Calculated properties

We ran r2SCAN meta-GGA on AsHo5S5 [C2/m, No. 12] and found that its phonon-limited resistivity at 300 K along the most conductive direction (r2SCAN, with any spin-orbit correction) is 20.63 μΩ cm.
When Br6GaHfLi [P-31c, No. 163] is calculated with r2SCAN+rVV10, the (Vxx − Vyy)/Vzz at the Hf site is 0.00, the size of the Hf NMR quadrupolar coupling CQ is 30.6 MHz, the highest Hf NQR frequency is 6.56 MHz, the electric field gradient (EFG) Vzz at bromine nuclei is 15.3 ×10²¹ V/m², the (Vxx − Vyy)/Vzz at the Br site is 0.53 and the size of the Br NMR quadrupolar coupling CQ is 114 MHz.
We ran r2SCAN+rVV10 on Cu2Se3Ti [P2_1/m, No. 11] and found that its average volume per atom is 20.2 Å³ per atom.
We ran r2SCAN meta-GGA on S2Se3TeZn6 [P1, No. 1] and found that its average volume per atom is 22.5 Å³ per atom.
When the Mg_Al defect in AlCuMg2Se4 [I-42m, No. 121] is calculated with r2SCAN with HSE06 band edges (remark: further charges may be stable), the (0/-) level relative to the valence band maximum is 0.63 eV and the (0/-) level's depth below the conduction band minimum is 2.09 eV.
When BeCu2Se4Ti [P-42m, No. 111] (temperature: 300) is calculated with r2SCAN meta-GGA, the r2SCAN Boltzmann-transport lattice thermal conductivity κl along the best-conducting direction at 300 K is 7.13 W/(m·K), the Tr(κL)/3 of the isotopically pure material at 300 K (BTE, r2SCAN functional) is 6.15 W/(m·K), the fractional four-phonon contribution to the inverse lifetime of heat-carrying phonons at 300 K from Boltzmann transport theory at the r2SCAN level is 10.3 %, the phonon mean free path at which the normalized cumulative κL reaches 0.5 (BTE with r2SCAN, T = 300 K) is 73.8 nm, the lattice contribution to the thermal conductivity along a at 300 K (Boltzmann transport, r2SCAN functional) is 5.42 W/(m·K) and the phonon thermal conductivity along b at 300 K from r²SCAN Boltzmann transport calculations is 5.42 W/(m·K).
We ran HSE06 hybrid DFT on F6Fr2PdTl [Fm-3m, No. 225] and found that its computed min. direct gap is 1.82 eV.
We ran r2SCAN+U on Cl6PuU [R-3, No. 148] and found that its volume magnetization μ0M is 0.37 T.
We ran DFT (PBEsol) on S2SeTe3Zn6 [Cm, No. 8] and found that its ρ is 5.296 g/cm3, its average nearest-neighbor distance is 2.438 Å, its lattice parameter a is 21.16 Å, its lattice parameter b is 4.088 Å, its c-axis lattice parameter is 7.055 Å and its conventional-cell β is 109.4 °.
When Hf3S8Sr2 [C2/m, No. 12] is calculated with r2SCAN+rVV10, the one-dimensional rms displacement of Sr atoms at 298 K is 0.108 Å, the one-dimensional rms displacement of Hf atoms at 298 K is 0.097 Å and the one-dimensional rms displacement of S atoms at 298 K is 0.105 Å.
We ran r2SCAN meta-GGA on BaCa2O8V2 [R-3, No. 148] and found that its Frohlich constant for electrons is 8.22 and its mean LO phonon frequency ωLO is 51 meV.
As measured, CTh (Fm-3m) has a volume of 24.46 Å³/atom (diffraction). We ran r2SCAN meta-GGA on CTh [C2/m, No. 12] and found that its average volume per atom is 20.0 Å³ per atom.
We ran r2SCAN+SOC on La2MnNi4Ge3 [P-4m2] and found that its magnetocrystalline anisotropy energy per unit volume is 0.096 MJ/m³ and its magnetic anisotropy energy (MAE) is 0.10 meV per magnetic atom.
When Cu2GeHgS2Te2 [C2, No. 5] is calculated with SevenNet-l3i5 (machine-learned potential), the GH is 16.56 GPa, the E_VRH is 45.27 GPa, the Poisson's ratio from the Hill-averaged bulk and shear moduli is 0.367, the polycrystalline longitudinal sound velocity is 3.604 km/s, the transverse sound velocity vt of the polycrystalline aggregate is 1.652 km/s and the elastic Debye temperature θD is 190.5 K.
We ran r2SCAN meta-GGA on Ge3W5 [I4/mcm, No. 140] and found that its CIE 1976 lightness is 77, its redness (a*) is 2, its b* (CIELAB color) is -2 and its CIELAB chroma is 3.
We ran r2SCAN+U+rVV10 on Br6CrY [C2, No. 5] and found that its Curie point is 3.0 K, its magnetic transition temperature (MFA) is 5.0 K and its Weiss constant θ is 5.0 K.
When CuSSe [P2/m, No. 10] is calculated with r2SCAN meta-GGA, the resistivity–mean free path product along the worst axis is 16.7 ×10⁻¹⁶ Ω m².
We ran r2SCAN meta-GGA on Al2CHf4N [P-3m1, No. 164] and found that its ε2^inter(3 eV) is 17 and its ε2^inter(5 eV) is 8.1.
We ran r2SCAN+rVV10 on amorphous ZnO-In2O3-HfO2-GeO2 (molar ratio 46.5:16.3:20.9:16.3) (remark: a learned potential made the glass) and found that its mass density is 6.682 g/cm3, its modulus of elasticity is 101.788 GPa, its average cation coordination is 5.037, its average bond length is 2.044 Å and its formation energy E_f is -2.128 eV atom⁻¹.
When Ga5InSe3Te3 [Cm, No. 8] (-0.5% biaxial strain in the (001) plane) is calculated with r2SCAN+D3(BJ), the directionally averaged hole effective mass (harmonic mean) is 0.409 m₀, the strain energy is 0.376 meV per atom and the average in-plane stress (tensile positive) is -0.329 GPa.
When the O 1s photoelectron line of β-Li3O4Ta (reference: IrO2, in space group 136) is calculated with r2SCAN meta-GGA, the binding energy relative to the valence band maximum is 527.86 eV, the binding energy shift ΔEB is -2.14 eV, the core-level binding energy shift due to initial-state effects is -3.99 eV and the screening contribution to ΔEB is 1.85 eV.
We ran r2SCAN meta-GGA on CaN2Zr [R-3m, No. 166] and found that its r2SCAN Boltzmann-transport lattice thermal conductivity κl along the best-conducting direction at 300 K is 14.68 W/(m·K).
When the Ca_Si defect in amorphous O66.67Si33.33 is calculated with HSE06 hybrid DFT (remark: this method missed its lab check; a learned potential made the glass; HSE06 spreads holes too much in silica; only 2 of 6 sites gave a value), the site-to-site standard deviation of the vertical transition level (0 → -1) relative to the valence band maximum is 0.11 eV.
We ran r2SCAN meta-GGA on arsenopyrite (AsFeS) (at 300 K) and found that its lattice heat conductivity is 30 W/(m·K), its κL (isotopically pure) is 31 W/(m·K), its lattice thermal conductivity of a polycrystal with 100 nm grains is 15 W/(m·K), its lattice thermal diffusivity is 12 mm²/s, its CV/V is 2.48 MJ/(m³ K) and its anharmonic linewidth/frequency (heat-capacity-weighted, %) is 0.25.
We ran r2SCAN+U+rVV10 on Cl5Mn2Na [Cmcm, No. 63] and found that its electric field gradient (EFG) Vzz at sodium nuclei is 0.70 ×10²¹ V/m², its (Vxx − Vyy)/Vzz at the Na site is 0.71, its size of the Na NMR quadrupolar coupling CQ is 1.75 MHz, its highest Na NQR frequency is 0.948 MHz, its electric field gradient (EFG) Vzz at manganese nuclei is -4.87 ×10²¹ V/m² and its (Vxx − Vyy)/Vzz at the Mn site is 0.34.
We ran r2SCAN+rVV10 on monoclinic Bi3FeMo2O12 and found that its lattice parameter a is 16.856 Å, its lattice parameter b is 11.567 Å, its c-axis lattice parameter is 5.256 Å and its ∠(a, c) is 107.52 °.
We ran r2SCAN+U on FeNbO4 [I-4m2] and found that its electric field gradient (EFG) Vzz at iron nuclei is 4.46 ×10²¹ V/m², its (Vxx − Vyy)/Vzz at the Fe site is 0.00, its electric field gradient (EFG) Vzz at niobium nuclei is -4.62 ×10²¹ V/m², its (Vxx − Vyy)/Vzz at the Nb site is 0.00, its size of the Nb NMR quadrupolar coupling CQ is 35.8 MHz and its highest Nb NQR frequency is 5.96 MHz.
We ran r2SCAN+U on AgNiO8S2 [P-1, No. 2] and found that its electric field gradient (EFG) Vzz at silver nuclei is 4.44 ×10²¹ V/m², its (Vxx − Vyy)/Vzz at the Ag site is 0.98, its electric field gradient (EFG) Vzz at nickel nuclei is -2.42 ×10²¹ V/m², its (Vxx − Vyy)/Vzz at the Ni site is 0.43, its size of the Ni NMR quadrupolar coupling CQ is 9.46 MHz and its highest Ni NQR frequency is 4.87 MHz.
When Al2MgS2Te2 [P-3m1, No. 164] is calculated with HSE06 hybrid DFT, the computed electronic band gap is 3.08 eV.
We ran r2SCAN+rVV10 on F2I2SrYb [P4mm, No. 99] and found that its average volume per atom is 25.1 Å³ per atom.
When NbO8ScSi2 [I-4m2, No. 119] (at 600 K) is calculated with r2SCAN meta-GGA, the 50% quantile of the κL-weighted phonon frequency distribution for a 100 nm grain size is 135 cm-1 and the 90% quantile of the κL-weighted phonon frequency distribution for a 100 nm grain size is 386 cm-1.
We ran r2SCAN meta-GGA on CaC2-type C2Ce and found that its bulk elastic modulus is 82 GPa.